r2SCAN with HSE06 band edges gives a substitutional magnesium impurity at the gallium site (Mg_Ga) in hexagonal gallium(III) sulfide (6a (0.01, 0.33, 0)) a number of unpaired electrons per defect of charge +1 of 0.00, a number of unpaired electrons per defect of charge 0 of 1 and a number of unpaired electrons per defect of charge -1 of 0.00. DFT (r2SCAN) gives orthorhombic ordered Sr0.5Ca1.5Ge in Pmc2_1, orthorhombic an rms displacement of Sr along the a axis at 298 K of 0.122 Å, an rms vibrational amplitude of Sr in the b direction at 298 K of 0.117 Å, a Sr c-axis RMS displacement at 298 K of 0.107 Å, an rms displacement of Ca along the a axis at 298 K of 0.120 Å, an rms vibrational amplitude of Ca in the b direction at 298 K of 0.113 Å and a Ca c-axis RMS displacement at 298 K of 0.123 Å. r2SCAN+rVV10 gives trigonal KAu3S2 in P-3m1, trigonal an E above hull of 31 meV/atom, a cohesive energy of the solid of 3.52 eV/atom, a density of 7.55 g/cm³ and an E_form (SOC) of -0.421 eV/atom. DFT (PBEsol) predicts that La2Ge2S in R-3m has a lowest zone-center optical phonon frequency (negative if imaginary) of 96.17 cm^-1. r2SCAN shifted to the HSE06 gap gives monoclinic RbK(OH)Cl in P2_1/m, monoclinic a n∞ of 1.53, an optical dielectric constant of 2.35, an optical constant n at 589 nm of 1.55, a long-wavelength refractive-index anisotropy of 0.006, an optical anisotropy Δn (589 nm) of 0.005 and an Abbe coefficient of 53. In the lab, Ta2AlC (P63/mmc) shows a shear modulus of 121 GPa (polycrystal, experiment), a Young's modulus of 292 GPa (211 MAX phase) and a Poisson's ratio of 0.2 (211 MAX phase). HSEsol predicts that Ta2AlC MAX phase has a G (polycrystalline average) of 134 GPa, an E (polycrystalline average) of 332 GPa, an isotropic Poisson ratio ν of 0.240, an elastic stiffness c11 of 363 GPa, an elastic stiffness c12 of 138 GPa and an elastic stiffness c13 of 137 GPa. hybrid DFT (HSE06) gives a hexagonal beryllium nitride(10-10) slab (9.8 Å thin film) a nearest-neighbor distance averaged over all atoms of 1.654 Å, a slab thickness between the outermost nuclei of 8.909 Å and a minimum distance between any two atoms of 1.530 Å. Experiment gives MnTe (P63mc) a band gap of 2.4 eV (film, UV-Vis absorption). LAK gives wurtzite manganese telluride (ε_biax = -2% in the (10-10) plane) (remark: not the ground state) a computed energy gap of 0.51 eV.